Simulation summary

MgNH (space group P6/m) / r2SCAN meta-GGA / vib. entropy (50 K) 1.8 J/(mol K) / vib. entropy (100 K) 7.5 J/(mol K) / vib. entropy (200 K) 23.4 J/(mol K) / vib. entropy (298 K) 39.3 J/(mol K) / vib. entropy (600 K) 77.1 J/(mol K) / vib. entropy (1000 K) 109.5 J/(mol K)
Na2SrV4O12 (space group P4/nbm) / r2SCAN meta-GGA / vib. entropy (50 K) 32 J/(mol K) / vib. entropy (100 K) 116 J/(mol K) / vib. entropy (200 K) 279 J/(mol K) / vib. entropy (298 K) 408 J/(mol K) / vib. entropy (600 K) 684 J/(mol K) / vib. entropy (1000 K) 912 J/(mol K)
BaCaGe (space group P4/nmm) / r2SCAN meta-GGA / vib. entropy (50 K) 23.7 J/(mol K) / vib. entropy (100 K) 57.0 J/(mol K) / vib. entropy (200 K) 102.0 J/(mol K) / vib. entropy (298 K) 130.5 J/(mol K) / vib. entropy (600 K) 182.1 J/(mol K) / vib. entropy (1000 K) 219.9 J/(mol K)
GaN (space group P42/mnm) / r2SCAN meta-GGA / vib. entropy (50 K) 1.4 J/(mol K) / vib. entropy (100 K) 7.0 J/(mol K) / vib. entropy (200 K) 20.6 J/(mol K) / vib. entropy (298 K) 33.0 J/(mol K) / vib. entropy (600 K) 61.6 J/(mol K) / vib. entropy (1000 K) 85.4 J/(mol K) [experiment: GaN (P63mc): standard entropy 36.5 J/(mol K) (powder, 298 K, heat-capacity calorimetry)]
perovskite KUO3 / r2SCAN+U / vib. entropy (50 K) 11.5 J/(mol K) / vib. entropy (100 K) 42.0 J/(mol K) / vib. entropy (200 K) 97.5 J/(mol K) / vib. entropy (298 K) 138.5 J/(mol K) / vib. entropy (600 K) 219.0 J/(mol K) / vib. entropy (1000 K) 281.0 J/(mol K)
Mg2MnNb2O8 (space group C2/c) / r2SCAN+U / vib. entropy (50 K) 10 J/(mol K) / vib. entropy (100 K) 47 J/(mol K) / vib. entropy (200 K) 142 J/(mol K) / vib. entropy (298 K) 228 J/(mol K) / vib. entropy (600 K) 420 J/(mol K) / vib. entropy (1000 K) 577 J/(mol K)
Er2O2Se (space group P-3m1) / r2SCAN meta-GGA / vib. entropy (50 K) 11.0 J/(mol K) / vib. entropy (100 K) 40.0 J/(mol K) / vib. entropy (200 K) 93.0 J/(mol K) / vib. entropy (298 K) 133.0 J/(mol K) / vib. entropy (600 K) 213.0 J/(mol K) / vib. entropy (1000 K) 275.0 J/(mol K)
Sn3(P2O7)2 (space group P2_1/c) / r2SCAN meta-GGA / vib. entropy (50 K) 42 J/(mol K) / vib. entropy (100 K) 116 J/(mol K) / vib. entropy (200 K) 260 J/(mol K) / vib. entropy (298 K) 382 J/(mol K) / vib. entropy (600 K) 664 J/(mol K) / vib. entropy (1000 K) 907 J/(mol K)
LiUO3 (space group R3c) / r2SCAN+U / vib. entropy (50 K) 9.5 J/(mol K) / vib. entropy (100 K) 30.5 J/(mol K) / vib. entropy (200 K) 74.5 J/(mol K) / vib. entropy (298 K) 111.5 J/(mol K) / vib. entropy (600 K) 188.5 J/(mol K) / vib. entropy (1000 K) 250.0 J/(mol K)
AgCd2AlO4 (space group I-42m) / r2SCAN meta-GGA / vib. entropy (50 K) 38.4 J/(mol K) / vib. entropy (100 K) 85.6 J/(mol K) / vib. entropy (200 K) 160.8 J/(mol K) / vib. entropy (298 K) 219.2 J/(mol K) / vib. entropy (600 K) 341.6 J/(mol K) / vib. entropy (1000 K) 439.2 J/(mol K)
CsHoZnTe3 (space group Cmcm) / r2SCAN+rVV10 / vib. entropy (50 K) 58.8 J/(mol K) / vib. entropy (100 K) 133.2 J/(mol K) / vib. entropy (200 K) 227.4 J/(mol K) / vib. entropy (298 K) 285.0 J/(mol K) / vib. entropy (600 K) 388.8 J/(mol K) / vib. entropy (1000 K) 464.4 J/(mol K)
Y3BiO7 (space group P-1) / r2SCAN meta-GGA / vib. entropy (50 K) 14 J/(mol K) / vib. entropy (100 K) 57 J/(mol K) / vib. entropy (200 K) 152 J/(mol K) / vib. entropy (298 K) 232 J/(mol K) / vib. entropy (600 K) 402 J/(mol K) / vib. entropy (1000 K) 536 J/(mol K)
NbS2F2 (space group P-1) / r2SCAN+rVV10 / vib. entropy (50 K) 7.5 J/(mol K) / vib. entropy (100 K) 26.5 J/(mol K) / vib. entropy (200 K) 71.0 J/(mol K) / vib. entropy (298 K) 109.0 J/(mol K) / vib. entropy (600 K) 187.5 J/(mol K) / vib. entropy (1000 K) 249.5 J/(mol K)
RhAs (space group Pnma) / r2SCAN meta-GGA / vib. entropy (50 K) 5.8 J/(mol K) / vib. entropy (100 K) 21.8 J/(mol K) / vib. entropy (200 K) 49.0 J/(mol K) / vib. entropy (298 K) 67.2 J/(mol K) / vib. entropy (600 K) 101.2 J/(mol K) / vib. entropy (1000 K) 126.4 J/(mol K)
Zr5Al3N (space group P6_3/mcm) / r2SCAN meta-GGA / vib. entropy (50 K) 21.6 J/(mol K) / vib. entropy (100 K) 74.7 J/(mol K) / vib. entropy (200 K) 177.3 J/(mol K) / vib. entropy (298 K) 252.9 J/(mol K) / vib. entropy (600 K) 400.5 J/(mol K) / vib. entropy (1000 K) 513.0 J/(mol K)
ZnAlON (space group Pca2_1) / r2SCAN meta-GGA / vib. entropy (50 K) 4.8 J/(mol K) / vib. entropy (100 K) 17.6 J/(mol K) / vib. entropy (200 K) 44.4 J/(mol K) / vib. entropy (298 K) 69.2 J/(mol K) / vib. entropy (600 K) 125.6 J/(mol K) / vib. entropy (1000 K) 173.2 J/(mol K)